Computed values

We ran PBEsol+DMFT on tetragonal W₂Mn₃CoGa₂ in I4mm, No. 107 and found that its Sommerfeld constant is 15.960 mJ/(mol K²).
When rhombohedral Ni₄Sn in R3̄m, No. 166 (keeping the Cu₄Sn lattice) is calculated with PBEsol+DMFT, the Sommerfeld constant is 103.85 mJ/(mol K²).
We ran PBEsol+DMFT on tetragonal Ni₂Al₃ in I4/mmm, No. 139 and found that its Sommerfeld constant is 3.170 mJ/(mol K²).
We ran PBEsol+DMFT on orthorhombic Pt₂Ni₂CuRu₃ in Fmmm, No. 69 (-2% isotropic strain within the (001) plane) and found that its Sommerfeld constant is 39.744 mJ/(mol K²).
When a (0001) surface slab of Cr₂Mn (~12 Å thick ({111} of the parent cubic lattice)) is calculated with PBEsol+DMFT, the Sommerfeld constant is 14.649 mJ/(mol K²).
We ran PBEsol+DMFT on cubic V₄GeTe₈ in F4̄3m, No. 216 and found that its Sommerfeld constant is 114.99 mJ/(mol K²).
We ran PBEsol+DMFT on tetragonal Ti₂CoCu in P4/mmm, No. 123 and found that its Sommerfeld constant is 18.456 mJ/(mol K²).
When tetragonal Co₈Au in I4/mmm, No. 139 is calculated with PBEsol+DMFT, the Sommerfeld constant is 151.02 mJ/(mol K²).
When tetragonal ScRu₂Ga₂(100) in P4/mbm, No. 127 (thickness t = 3.5 Å) is calculated with PBEsol+DMFT, the Sommerfeld constant is 7.010 mJ/(mol K²).
We ran PBEsol+DMFT on tetragonal CaFeIrGe₂ in I4̄m2, No. 119 (+1.5% isotropic strain within the (100) plane) and found that its Sommerfeld constant is 28.165 mJ/(mol K²).
We ran PBEsol+DMFT on tetragonal Nb₄W₅ in I4/mmm, No. 139 (ε = +3.6% along [110], all other strain components zero) and found that its Sommerfeld constant is 12.690 mJ/(mol K²).
We ran PBEsol+DMFT on Ta2NbGe6 in C222 and found that its Sommerfeld constant is 9.981 mJ/(mol K²).
When orthorhombic PdPtS₂ in Pmmm, No. 47 is calculated with PBEsol+DMFT, the Sommerfeld constant is 0.764 mJ/(mol K²).
When tetragonal CoPtAs in P4/nmm, No. 129 is calculated with PBEsol+DMFT, the Sommerfeld constant is 2.628 mJ/(mol K²).
When kagome FeGe is calculated with PBEsol+DMFT, the Sommerfeld constant is 52.00 mJ/(mol K²). Experiment gives FeGe (P213) a Sommerfeld coefficient of 10.6 mJ/(mol K²) (at low temperatures, from the heat capacity, on single crystals).
When orthorhombic Ca₂RuO₄ in Cmce, No. 64 (pressurized to 8 GPa) is calculated with PBEsol+DMFT, the Sommerfeld constant is 47.712 mJ/(mol K²).
We ran PBEsol+DMFT on orthorhombic SrFeN₂ in Cmce, No. 64 (+0.75% isotropic strain within the (100) plane) and found that its Sommerfeld constant is 12.748 mJ/(mol K²).
We ran PBEsol+DMFT on rhombohedral Co₅Te₆ in R3̄, No. 148 and found that its Sommerfeld constant is 25.77 mJ/(mol K²).
We ran PBEsol+DMFT on YMnRuP2 in I-4m2 and found that its Sommerfeld constant is 7.420 mJ/(mol K²).
When cubic Rh₃Sn in Pm3̄m, No. 221 is calculated with PBEsol+DMFT, the Sommerfeld constant is 10.344 mJ/(mol K²).
When SrPd3Au2 in P6/mmm is calculated with PBEsol+DMFT, the Sommerfeld constant is 4.224 mJ/(mol K²).
We ran PBEsol+DMFT on trigonal CaMn₂P₂ in P3̄m1, No. 164 and found that its Sommerfeld constant is 63.50 mJ/(mol K²).
When tetragonal PtPdSi in P4/nmm, No. 129 is calculated with PBEsol+DMFT, the Sommerfeld constant is 1.185 mJ/(mol K²).
We ran PBEsol+DMFT on rhombohedral Ni₂AuSn₂Sb₂(101̄1) in R3̄m, No. 166 (thickness t = 3.7 Å) and found that its Sommerfeld constant is 12.866 mJ/(mol K²).
When Zr2FeZn3 in P63/mmc is calculated with PBEsol+DMFT, the Sommerfeld constant is 24.762 mJ/(mol K²).
When CrV2WN4 in P-6m2 (P-6m2 order with 18% unlike pairs) is calculated with PBEsol+DMFT, the Sommerfeld constant is 16.840 mJ/(mol K²).
We ran PBEsol+DMFT on monoclinic Ni₄InSb in C2/m, No. 12 and found that its Sommerfeld constant is 12.024 mJ/(mol K²).
We ran PBEsol+DMFT on monoclinic TiZn₂Ge in C2/m, No. 12 and found that its Sommerfeld constant is 3.460 mJ/(mol K²).
When orthorhombic GdTiO₃ in Pnma, No. 62 is calculated with PBEsol+DMFT, the Sommerfeld constant is 23.105 mJ/(mol K²).
We ran PBEsol+DMFT on monoclinic CoPt₂Ni₄ in C2/m, No. 12 and found that its Sommerfeld constant is 106.40 mJ/(mol K²).
When orthorhombic V₃Ir₅ in Amm2, No. 38 is calculated with PBEsol+DMFT, the Sommerfeld constant is 18.808 mJ/(mol K²).
We ran PBEsol+DMFT on tetragonal Ni₅CuP in P4/mmm, No. 123 (keeping the Pt₅CuP lattice) and found that its Sommerfeld constant is 34.538 mJ/(mol K²).